DFT results

Calculations on ilmenite nickel(II) titanate with r2SCAN+U yield a pressure shift rate of the highest-frequency vibrational mode of 3.5 cm-1/GPa, a Grüneisen parameter γi of the highest-wavenumber mode of 1.00, a min. Grüneisen γ (modes ≥ 50 cm-1) of 0.75 and a bulk modulus (K) of 199 GPa.
With r²SCAN, we obtain for HfNb3Zn8 (space group P3m1) a bulk modulus B of 144 GPa.
Calculations on electrons in Ca2Ti7O16 (space group R-3) with HSE06 + SOC (remark: The electrons are so heavy that they may hop rather than move in bands, which the calculation assumes) yield a Seebeck coefficient S at T = 900 K and doping concentration 1e+18 cm⁻³ of -877 uV/K, a Seebeck coefficient S at T = 900 K and doping concentration 1e+19 cm⁻³ of -679 uV/K, a Seebeck coefficient S at T = 900 K and doping concentration 1e+20 cm⁻³ of -481 uV/K and a Seebeck coefficient S at T = 900 K and doping concentration 1e+21 cm⁻³ of -281 uV/K.
With r²SCAN, we obtain for Nb3Pd2Pt6Au (space group C2/m) a heat of formation of -0.6 eV atom⁻¹.
Calculations on Sn2(PO4)2(SO4) (space group Cc) with r²SCAN yield an average Bader charge of Sn of 2.80 e, an average Bader charge of P of 3.93 e, an average Bader charge of S of 4.17 e and an average Bader charge of O of -1.47 e.
With HSE06 + SOC, we obtain for electrons as charge carriers in InAsSe3 (space group C2/m) a Seebeck coefficient S at room temperature and doping concentration 1e+18 cm⁻³ of -420 uV/K, a Seebeck coefficient S at room temperature and doping concentration 1e+19 cm⁻³ of -228 uV/K and a Seebeck coefficient S at room temperature and doping concentration 1e+20 cm⁻³ of -79 uV/K.
With r²SCAN, we obtain for alumotantite (aluminium tantalate) a density of 7.52 g/cc, an energy above the convex hull of competing phases of -27 meV per atom and a cohesive energy per atom of 7.03 eV atom⁻¹. In experiments on AlTaO4 (Pbcn), the density is 7.47 g/cm³ (alumotantite).
With r2SCAN+rVV10, we obtain for C12H32Br2CuO10 (space group P-1) an average volume per atom of 9 Å³/atom.
Calculations on La2IrSi3 (space group Fmmm) with r²SCAN yield a modulus of rigidity (G) of 60.2 GPa, a Young's modulus E of 151 GPa, a Poisson's ratio σ of 0.26, a density of 7.03 g/cc, a bulk modulus −V(∂P/∂V) of 100 GPa and a universal elastic anisotropy (AU) of 0.42.
With r²SCAN, we obtain for CuTi4S8 (space group F-43m) a ΔSC of 0.23 meV, a relative spread of SC gap values of 110 %, a London penetration length of 120 nm, a superconducting coherence length of 160 nm, an electronic heat capacity coefficient renormalised by electron-phonon coupling of 20 mJ/(K² mol of formula units) and a N(EF) for both spins of 0.44 per eV per atom.
Calculations on YHf2NiCu2Al3 (space group Amm2) with r²SCAN yield an elastic tensor component C44 of 62.3 GPa, an elastic tensor component C55 of 104 GPa and an elastic tensor component C66 of 86.3 GPa.
Calculations on Pr3Si6N11 (space group P4bm) with r²SCAN (remark: signs depend on the cell's orientation) yield a piezoelectric charge coefficient d15 of -5.4 pC/N, a piezoelectric charge coefficient d31 of 0.0 pC/N and a piezoelectric charge coefficient d33 of -5.2 pC/N.
With HSE, we obtain for a Co atom occupying a Cu lattice site in Cu2GaAlTe4 (space group I-4) (2c site (0, 0.5, 0.25)) a (+/0) donor level above the valence band of 0.47 eV and a (+/0) donor level below the conduction band of 1.12 eV.
Calculations on K2Cu2Cl7 (space group P-1) with r2SCAN+rVV10 yield an energy offset ΔE to the next same-spin valence band of 0.01 eV.
Calculations on ordered Hg0.25Cd0.75Se (space group P-43m) (temperature: 300, mass of: Hg, mass: 65.4) with Boltzmann equation in r2SCAN+rVV10, with Hg's mass set to 65.4 yield an off-diagonal share of the phonon thermal conductivity at room temperature from r2SCAN Boltzmann transport with one atomic species assigned a different mass of 8.16 %, a four-phonon contribution to the total scattering rate of heat-carrying phonons at room temperature with one element's mass modified (BTE, r2SCAN) of 45.4 %, a mean free path Λ50 at which the normalized cumulative κ_lat reaches 0.5 (r²SCAN BTE, one element's mass modified, T = 300 K) of 20.5 nm, a lattice thermal conductivity along the a axis at room temperature from the Boltzmann transport equation in r2SCAN with the atomic mass of one element changed of 1.91 W/(m·K), a κL along b at room temperature (r2SCAN, phonon BTE, modified mass for one element) of 1.91 W/(m·K) and a κph ∥ c (300 K, phonon BTE, DFT-r2SCAN, modified mass for one element) of 1.91 W/(m·K).
Calculations on Cs6Ta5ReOCl4F30 (space group P1) with r2SCAN+rVV10 yield a density of 4.84 g/cc, an energy above the convex hull of competing phases of 26 meV per atom and a cohesive energy per atom of 5.14 eV atom⁻¹.
Calculations on Bi2NiTiO6 (space group R3) with HSE yield a largest sphere-integrated Ni moment magnitude of 1.71 Bohr magnetons.
Calculations on Y2O2(O2) (space group C2/m) with r2SCAN+rVV10 yield an average volume per atom of 13 Å³/atom. Measurements on Y2O2(O2) (P21/c) find a volume of 17.16 Å³/atom (diffraction).
With r²SCAN, we obtain for Ni2IrSb (space group P4/mmm) a number of electrons in occupied 3d states per Ni atom of 8.9, an occupied Ni 3d band centre relative to EF of -1.88 eV, a number of electrons in occupied 5d states per Ir atom of 8.2, an occupied Ir 5d band centre relative to EF of -3.21 eV, a number of electrons in occupied 5s states per Sb atom of 1.6 and an occupied Sb 5s band centre relative to EF of -11.09 eV.
Calculations on Zr6RhBi2 (space group P-62m) with r²SCAN yield a bulk modulus B of 115 GPa.
With GGA-PBEsol, we obtain for Au2GeSb (space group R-3m) a N(E) within ~0.2 eV of EF of 0.432 states/eV per atom, an average Fermi velocity of 10.64 10⁵ m/s, a direction-averaged Drude plasma frequency of 8.937 eV, a Drude plasma frequency for light polarized in the basal plane of 9.168 eV, a ħω_p,c of 8.455 eV and a (ρλ)_avg over directions of 7.811 10⁻¹⁶ Ω m².
Calculations on Cu2C3S3 (space group P-1) with r²SCAN yield a modulus of rigidity (G) of 25 GPa and a Young's modulus E of 65 GPa.
With r²SCAN, we obtain for YIr4Ge6 (space group I-42m) a CIE L* of 72, a color coordinate a* of -3, a CIELAB b* of -2 and a chroma (C*ab) of 3.
With r²SCAN, we obtain for Ba5Rh2 (space group C2/c) an average Bader charge of Ba of 0.78 e and an average Bader charge of Rh of -1.94 e.
With r2SCAN+rVV10, we obtain for ZnSnBiAs (space group Cc) a density of 6.67 g/cc, an energy above the convex hull of competing phases of 55 meV per atom and a cohesive energy per atom of 2.76 eV atom⁻¹.
Calculations on Rb2Mg3CdF12 (space group R-3m) with r²SCAN yield an electron density-of-states effective mass of 12 mₑ, an effective density of states in the conduction band at room temperature of 9.9e+20 cm⁻³, a gap to the next-higher conduction band in the same spin channel of 0.00 eV, an effective mass of a hole (m*h) of 6.1 mₑ, a hole density-of-states effective mass of 9.5 mₑ and a 300 K effective density of valence-band states NV of 7.4e+20 cm⁻³.
With r2SCAN+rVV10, we obtain for PbBi2Po4 (space group R-3m) an average volume per atom of 36 Å³/atom.
Calculations on CuZr4S8 (space group F-43m) with r²SCAN yield a modulus of rigidity (G) of 32 GPa and a Young's modulus E of 83 GPa.
Calculations on K3Pr2TbSe6 (space group C2/m) with r2SCAN+rVV10 yield an electron density-of-states effective mass of 1.3 mₑ, an effective density of states in the conduction band at room temperature of 3.9e+19 cm⁻³, a ΔE to next CB of 0.35 eV, an effective mass of a hole (m*h) of 0.74 mₑ, a hole density-of-states effective mass of 1.4 mₑ and a 300 K effective density of valence-band states NV of 4e+19 cm⁻³.
Calculations on MnFe3Se4 (space group P-42m) with SevenNet-0 (machine-learned potential) (remark: without LO-TO splitting) yield a highest optical phonon frequency at Γ of 299 cm⁻¹.
Calculations on Sr4BiO6 (space group R-3c) with r²SCAN yield a modulus of rigidity (G) of 38.1 GPa, a Young's modulus E of 99.0 GPa, a Poisson's ratio σ of 0.30, a density of 5.99 g/cc, a bulk modulus −V(∂P/∂V) of 80.6 GPa and a universal elastic anisotropy (AU) of 1.1.
Calculations on YGa3 (space group I4/mmm) with HISS yield a calculated band gap Eg of 0.0 eV.